Compound, Symmetry, Case, Functional, Remark, Result, observed
Y4AlN3, "P63/mmc, hexagonal", -, HSE06, -, calculated band gap 0.00 eV, -
Na2Mg2RuH8, "Pbam, orthorhombic", mobile holes (h⁺), HSE06+SOC, -, Seebeck coefficient at 900 K (doping 1e+18 per cm³) 785 μV/K; Seebeck coefficient at 900 K (doping 1e+19 per cm³) 586 μV/K; Seebeck coefficient at 900 K (doping 1e+20 per cm³) 388 μV/K; Seebeck coefficient at 900 K (doping 1e+21 per cm³) 192 μV/K, -
NaTlPb2Cl8, "P2/m, monoclinic", -, r2SCAN+rVV10 shifted to the HSE06 gap, -, calculated onset above band gap 0.23 eV; onset of direct absorption at 10 per μm 2.81 eV; direct absorption at 589 nm 0.00 per μm; efficiency of an ideal solar cell 0.5 μm thick by direct absorption 11.0 %, -
CuGa4, "Cmmm, orthorhombic", -, r2SCAN, -, wavelength (dip in reflectance) 720 nm; reflectance (dip in reflectance) 76 %, -
Fe2Te3, R-3, -, SevenNet-0 (machine-learned potential), without LO-TO splitting, top optical phonon 171 cm-1, -
barium acetylide, "P42/mnm, tetragonal", -, r2SCAN, -, density 3.61 g/cm³; energy above competing phases 106 meV/atom; cohesive energy 5.79 eV/atom, BaC2 (I4/mmm): density 3.9 g/cm³ (X-ray density)
Y2Zn15Ga2, "R-3m, rhombohedral", -, r2SCAN, -, mean Bader charge (Y) 1.62 e; mean Bader charge (Zn) -0.18 e; mean Bader charge (Ga) -0.25 e, -
corundum-type vanadium trioxide, "R-3c, rhombohedral", -, optB88-vdW, -, energy of formation -2.56 eV/atom, formation enthalpy -2.52 eV/atom (298 K)
HfScB4, "P6/mmm, hexagonal", -, PET-OMAD-S (machine-learned potential), -, elastic constant C44 193.0 GPa; Poisson's ratio (Hill average) 0.129; longitudinal speed of sound in a polycrystal 7.831 km/s; transverse speed of sound in a polycrystal 5.110 km/s; elastic Debye temperature 779.6 K, -
CrPt3, "I4/mmm, tetragonal", spins ferromagnetic, PBEsol, -, density of states within about 0.4 eV of the Fermi level 1.142 states/eV per atom; spin polarisation near the Fermi level 48.83 %; largest spin moment on one atom 2.424 μB, "CrPt3 (Pm-3m): ordered moment 2.88 μB (for Cr, polarized neutron diffraction)"
Y3PtZn2, "P-3m1, trigonal", -, vdW-DF, -, energy of formation -0.76 eV/atom, -
Sr2MgBiSb, "Cmc21, orthorhombic", "lithium substituting for strontium, site 4a at 0 0.03 0, in the growth that favours it most", r2SCAN+rVV10 with HSE06 band edges, -, formation energy with Fermi level in mid gap 0.74 eV, -